Calculated properties

At the r2SCAN+rVV10 level, Cs2TlLuF6 (space group Fm-3m) shows a density of 5.86 g/cm³ and a cohesive energy of 4.71 eV/atom.

At the PBEsol level, calcium carbide (space group I4/mmm) shows a lattice constant a of 3.818 Å, a lattice constant c of 6.335 Å, a density of 2.305 g/cm³ and a mean distance to the nearest neighbour of 1.687 Å. Experimentally, CaC2 (I4/mmm) has a = 3.89, c = 6.38 Å (I, tetragonal) and a density of 2.222 g/cm³.

According to r2SCAN, RbMn2I5 (space group C2) has a calculated least direct gap of 2.90 eV.

At the r2SCAN+rVV10 with independent particles and HSE06's gap, where absorption reaches 1 per μm level, KAg2BS3 (space group P2/c) (gap: HSE06, wavelength: 589, thickness: 500) shows a photon energy at which absorption reaches 1 per μm of 3.09 eV.

At the PBE level, B2 RuAl (space group Pm-3m) shows an energy of formation of -0.6 eV/atom. Experiment gives it a formation enthalpy of -124.1 kJ/mol (powder, direct synthesis calorimetry).

At the r2SCAN level, SrY3Bi4 (space group Pm-3m) shows a volume of 33 Å³/atom.

According to PW91, AlZrC2 (space group R-3m) has a volume of 12 Å³/atom.

At the r2SCAN level, rock-salt lanthanum antimonide (-2% equibiaxial strain in (001)) shows an energy relative to the unstrained cell of 13.73 meV/atom and a mean in-plane stress, positive in tension of -3.271 GPa.

At the HSE06 with spin-orbit coupling where it matters level, CaB3C4N (space group Pmm2) (carriers: electrons) shows a mean electron mass of 0.43 m_e.

According to LDA, CaAl2Si2-type BaMg2As2 has a hole mass (harmonic mean over directions) of 0.249 m_e.

According to HSE06, Be2AlCN (space group P6_3/mmc) has a calculated least direct gap of 4.25 eV.

At the r2SCAN level, B2 ZrRu shows a density of 9.22 g/cm³, an energy above competing phases of -218 meV/atom, a cohesive energy of 6.71 eV/atom and a states at Fermi level of 0.23 per eV per atom.

At the r2SCAN level, LiPb2Br5 (space group I4/mcm) shows an electronic permittivity by r2SCAN of 4.28.

At the PBE+D3(BJ) level, a 2D slab of Pt3Se4Te2 (bilayer, parallel stacking, Se over Te) (remark: doubtful) shows a density of states within about 0.2 eV of the Fermi level of 0.278 states/eV per atom.

According to PBE+D3(BJ), a 2D slab of CaCdBr4 (space group C2/m) (1 layer thick) has a cleavage energy of 0.2 J/m2.

According to r2SCAN, In2AlN3 (space group Cmc2_1) has a density of 6.08 g/cm³, an energy above competing phases of 12 meV/atom and a cohesive energy of 4.39 eV/atom.